DFT results

ReTc5Sn2As12 (space group Fmm2, No. 42) / r²SCAN+rVV10 / static dielectric constant 37
KYTiO4 (space group P-421m, No. 113) / r²SCAN+rVV10 / density 4.27 g/cm³ / energy above competing phases -18 meV/atom / cohesive energy 6.43 eV/atom
HgZnSe2 (space group P3m1, No. 156) / r²SCAN+D3(BJ) / hole mass (harmonic mean over directions) 0.124 m_e
CdMn4Se5 (space group I-4, No. 82) / r²SCAN+rVV10 / lead of parallel spins over the best other order -114 meV per magnetic atom
LuVSe4 (space group I41/amd) / PBEsol / computed smallest direct gap 0.359 eV
Ti3W3Al2 (space group R32, No. 155) / PBEsol / lattice constant a 7.086 Å / lattice constant c 8.537 Å / density 10.05 g/cm³ / mean distance to the nearest neighbour 2.553 Å
CsRb3H4 (space group Pm-3m, No. 221) / PBE+D4 / mean electron effective mass 0.48 m_e
Hg2STe (space group R3m, No. 160) / PBEsol / lowest optical phonon at the zone centre (negative if imaginary) 19.31 cm⁻¹
Sr3Pd2O5 (space group Immm, No. 71) / r²SCAN+rVV10 / net magnetic moment 0.0 μB/atom
PtGa4Ge3Te6 (space group P-3m1, No. 164), temperature: 300 / Boltzmann equation in r²SCAN+rVV10 / mean lattice thermal conductivity at 300 K by the Boltzmann equation in r2SCAN 11.10 W/(m K) / mean width of the phonons, as a share of their frequency, in r2SCAN with dispersion forces at 300 K 0.5 % / share of the lattice thermal conductivity that is tunnelling between modes at 300 K by the Boltzmann equation in r2SCAN 1 %
PtPb4 (space group P4/nbm, No. 125) / r2SCAN / formation energy -0.2 eV/atom
Cs3FeS5 (space group C2/m) / r²SCAN+rVV10 / volume 32 Å³/atom
rhombohedral germanium(II) selenide (space group R3m, No. 160) / HSE06+SOC / computed smallest direct gap 0.715 eV; vs lab value: GeSe (Pnma): smallest direct gap = 1.15 eV (single crystal, room-temperature absorption)
V4O7F6 (space group R3) / r²SCAN+U / formation energy -2.5 eV/atom
RbTaOCl4 (space group P4, No. 75) / r²SCAN+rVV10 / hydrostatic piezoelectric coefficient 15.8 pC/N / least principal strain coefficient in a field along the polar axis -6.6 pC/N / largest piezoelectric shear coefficient 27.3 pC/N / largest coupling of a shear thickness vibration 10.4 %
Mo6C2H (space group P-31m, No. 162) / r2SCAN / volume 12 Å³/atom